First-principles data

We ran GGA-PBEsol on Al3GaSe2Te2 (space group C2) and found that its volume is 24.2 Å3/atom.

We ran PET-OMAD-S (machine-learned potential) on fcc Ir (space group Fm-3m) (7.5 GPa) and found that its volume is 13.8 Å3/atom. In experiments on Ir (Fm-3m) at ambient pressure, the volume is 14.15 Å³/atom (diffraction).

When CsCl-type BeRh is calculated with PET-OMAD-S (machine-learned potential), the volume is 10.4 Å3/atom.

When D022 Al3Nb is calculated with GGA-PBE, the volume is 16.0 Å3/atom.

We ran r²SCAN on CNTiW (space group P4/mmm) and found that its volume is 10.0 Å3/atom.

When BCa2ClN2 (space group R-3m) is calculated with r²SCAN, the volume is 17.5 Å3/atom. As measured, BCa2ClN2 (Pnma) has a volume of 16.94 Å³/atom (diffraction).

We ran r²SCAN on 1T-Se2Ta and found that its volume is 23.2 Å3/atom. Experimentally, Se2Ta (P63/mmc) has a volume of 21.75 Å³/atom (diffraction).

When Sc4InN5 (space group Immm) is calculated with r²SCAN, the volume is 11.7 Å3/atom.

When Ba2LaTaO6 (space group R-3) is calculated with GGA-PBE, the volume is 16.5 Å3/atom.

When LiIO3 (space group P63) is calculated with GGA-PBEsol, the volume is 12.8 Å3/atom. In the lab, LiIO3 (P63) shows a volume of 13.44 Å³/atom (diffraction).

We ran GGA-PBE on rock-salt IRb (space group Fm-3m) (1 GPa) and found that its volume is 48.4 Å3/atom. When IRb (Fm-3m) at ambient pressure is measured, the volume is 49.21 Å³/atom (diffraction).

When CsMgSb (space group P4/nmm) is calculated with r2SCAN+rVV10, the volume is 35.7 Å3/atom.

When TiCH (space group F-43m) is calculated with r²SCAN, the volume is 8.9 Å3/atom.

When B2KPt2 (space group I4/mmm) is calculated with GGA-PBEsol, the volume is 17.4 Å3/atom.

We ran r2SCAN+rVV10 on BiF6Sb (space group R3) and found that its volume is 14.9 Å3/atom.

When CaO2Sr (space group P4/mmm) is calculated with LDA, the volume is 14.8 Å3/atom.